Simulation summary

formula, space group, system, functional, remark, computed band gap [eV], experiment
Ba₂NdIrO₆, Fm3̄m, -, DFT (r2SCAN), 4f levels left out, 0.00, -
Zr₃NbN₃, Cmcm, -, hybrid DFT (HSE06), -, 0.00, -
LiVTe₂, P6₃/mmc, +2% biaxial strain parallel to (0001), DFT-LDA, -, 0.19, -
β-TaON, P2₁/c, -, r²SCANh, -, 3.07, "band gap 2.4 eV (powder, diffuse reflectance)"
Mg₂TiO₄, C2/m, -, DD-RSH-CAM, -, 6.22, -
Pd₂Ni₆N, Fm3̄m, -, hybrid DFT (HSE06), -, 0.00, -
KUSe₄, C2/m, -, hybrid DFT (HSE06), -, 1.52, -
AgCuHgGeS₄, I4̄, -, DFT (r2SCAN), -, 0.52, -
Hg0.371Zn0.629Te, F-43m, random alloy, hybrid DFT (HSE06), -, 1.31, -
TiPd₃, Pmmn, "(001)-plane biaxial strain: +3%, cell clamped out of plane", DFT (PBEsol), -, 0.00, -
ScAu₄In, C2/m, -, hybrid DFT (HSE06), -, 0.00, -
K₂CdSiS₄, C2, -, DD-RSH-CAM, -, 4.73, -
RbKBeBr₄, P2₁/m, -, hybrid DFT (HSE06), -, 5.80, -
PbCdSe2, R3m, on the lattice of HgCdSe2, HISS+SOC, -, 1.04, -
Mg30AlTiO32, P4/mmm, -, hybrid DFT (HSE06), -, 0.58, -
TaVO4, P21/c, -, hybrid DFT (HSE06), -, 2.55, -
HfSe2Cl2, P-1, -, RS-DDH, -, 2.75, -
LiCuPu₂O₂Se₂, P4̄m2, -, hybrid DFT (HSE06), -, 1.94, -
ordered Cd₀.₁₂₅Mg₀.₈₇₅S₀.₇₅Se₀.₂₅, P3m1, -, mBJ, -, 3.67, -
KCeVWO₆, Cm, -, hybrid DFT (HSE06), -, 1.17, -
Ca₅Ge₂N₆, C2/m, -, DFT (r2SCAN), -, 2.73, -
Rb₃NbPoSe₃, R3m, -, hybrid DFT (HSE06), -, 2.44, -
NaCl₂F₈, C2/c, -, hybrid DFT (HSE06), -, 1.26, -
KCu₂MoCl₈, P1̄, -, hybrid DFT (HSE06), -, 0.68, -